Simulation summary

r²SCAN run on TiMo3B4 [Amm2] finished: shear modulus = 206.8 GPa, Young's modulus = 505 GPa
r²SCAN run on Y2Ni2Hg [Cmmm] finished: shear modulus = 33 GPa, Young's modulus = 89 GPa
r²SCAN run on Sc2CrBe3 [P63/mmc] finished: shear modulus = 57 GPa, Young's modulus = 140 GPa
r²SCAN run on SrAs [P-62m] finished: shear modulus = 26 GPa, Young's modulus = 66 GPa
r²SCAN run on CoPtO2 [R-3m] finished: shear modulus = 118 GPa, Young's modulus = 308 GPa
r²SCAN run on Li2Ge2O5 [P4/nmm] finished: shear modulus = 60 GPa, Young's modulus = 152 GPa
r2SCAN+rVV10 run on CsPb2CoO6 [P-31m] finished: shear modulus = 28 GPa, Young's modulus = 72 GPa
r2SCAN+rVV10 run on RbVN2 [P4/nmm] finished: shear modulus = 37 GPa, Young's modulus = 95 GPa
r²SCAN run on VReCo2Si2 [Imm2] finished: shear modulus = 173.5 GPa, Young's modulus = 433 GPa
r²SCAN run on Ti4NbGaTe2 [C2/m] finished: shear modulus = 61 GPa, Young's modulus = 159 GPa
r²SCAN run on Gd2Cu2In [P4/mbm] finished: shear modulus = 35 GPa, Young's modulus = 91 GPa
r²SCAN run on C15 ScAl2 [Fd-3m] finished: shear modulus = 79 GPa, Young's modulus = 186 GPa
r²SCAN run on RbTlO2 [R-3m] finished: shear modulus = 29 GPa, Young's modulus = 77 GPa
r2SCAN+rVV10 run on CsPbAs [R3m] finished: shear modulus = 14 GPa, Young's modulus = 35 GPa
r2SCAN+rVV10 run on TlNiCl3 [R-3m] finished: shear modulus = 16.9 GPa, Young's modulus = 43 GPa
r2SCAN+rVV10 run on KTl2GaF6 [R-3] finished: shear modulus = 8 GPa, Young's modulus = 24 GPa
GGA-PBE run on MgZr3Cu4 [R-3m] finished: shear modulus = 34 GPa, Young's modulus = 92 GPa
r²SCAN run on HfNi4Ir [F-43m] finished: shear modulus = 118 GPa, Young's modulus = 303 GPa
r²SCAN run on V2WOs [Fm-3m] finished: shear modulus = 143 GPa, Young's modulus = 368 GPa
r2SCAN+rVV10 run on LaPdBi [P63mc] finished: shear modulus = 31 GPa, Young's modulus = 81 GPa [lab value: LaPdBi (half-Heusler, F-43m): Young's modulus 83 GPa (polycrystal, spark plasma sintered, PEM)]
r²SCAN run on CaCO3 [P21/c] finished: shear modulus = 30 GPa, Young's modulus = 79 GPa [lab value: CaCO3 (calcite, R-3c): shear modulus 32 GPa (isotropic polycrystal average), Young's modulus 84 GPa (polycrystal, quasi-isotropic average)]
r²SCAN run on ScHf2NbCu2 [P4/mmm] finished: shear modulus = 40 GPa, Young's modulus = 109 GPa
r²SCAN run on TaB2 [P63/mmc] finished: shear modulus = 243 GPa, Young's modulus = 573 GPa [lab value: TaB2 (P6/mmm): shear modulus 228 GPa (powder), Young's modulus 551 GPa]
r²SCAN run on Pd2Be [I4/mmm] finished: shear modulus = 70.1 GPa, Young's modulus = 187 GPa
r²SCAN run on CdTh(PO4)2 [Pc] finished: shear modulus = 45 GPa, Young's modulus = 120 GPa
r2SCAN+rVV10 run on CaCuBi [P63/mmc], ISPIN = 1 finished: shear modulus = 34.1 GPa, Young's modulus = 84.2 GPa
r²SCAN run on Mg3V6C2N6 [P-31m] finished: shear modulus = 157.4 GPa, Young's modulus = 379 GPa
r²SCAN run on Ti4VO5 [C2/m] finished: shear modulus = 115 GPa, Young's modulus = 288 GPa
GGA-PBE run on C15 TaV2 [Fd-3m] finished: shear modulus = 34.4 GPa, Young's modulus = 97 GPa [lab value: shear modulus 47.8 GPa (10 K, resonant ultrasound spectroscopy); TaV2 (alloy, Im-3m): Young's modulus 143.8 GPa (295 K, resonant ultrasound spectroscopy)]
GGA-PBE run on Li2Al3B10 [Cmmm] finished: shear modulus = 116 GPa, Young's modulus = 284 GPa
r²SCAN run on orthorhombic InVO4 finished: shear modulus = 45 GPa, Young's modulus = 116 GPa
GGA-PBE run on CrNbN2 [P-6m2] finished: shear modulus = 173 GPa, Young's modulus = 427 GPa